LaAg3H6C6N6O3 (P63/mcm, Z = 2, 213 K, diffraction) by measurement -> conventional cell volume 740.5 Å³
SrSn (Cmcm, 8 atoms per cell, diffraction) by measurement -> conventional cell volume 274 Å³
GdPt (Pnma, Z = 4, diffraction) by measurement -> conventional cell volume 178 Å³
BaB2O4 (R3c, hexagonal axes, Z = 18, 223 K, diffraction) by measurement -> conventional cell volume 1748 Å³
CdSe (hexagonal, P63mc, 4 atoms per cell) by measurement -> conventional cell volume 112.3 Å³
Al8C3N4 (R-3m, hexagonal axes, Z = 3, X-ray diffraction) by measurement -> conventional cell volume 491.8 Å³
ErAuCu4 (AuBe5 type, F-43m, 24 atoms per cell, 298 K, annealed at 500 C, value read from a graph, X-ray powder diffraction) by measurement -> conventional cell volume 354.7 Å³
H4PbC4SO4 (Iba2, Z = 8, 180 K, diffraction) by measurement -> conventional cell volume 1319 Å³
Ca3Mn2O7 (Cmcm, Z = 4, diffraction) by measurement -> conventional cell volume 538 Å³
Zr (cph, P63/mmc, 2 atoms per cell) by measurement -> conventional cell volume 46.53 Å³
BaAu2O4 (I41/a, 28 atoms per cell, diffraction) by measurement -> conventional cell volume 423.8 Å³
ErAu (Cmcm, Z = 4, diffraction) by measurement -> conventional cell volume 180.7 Å³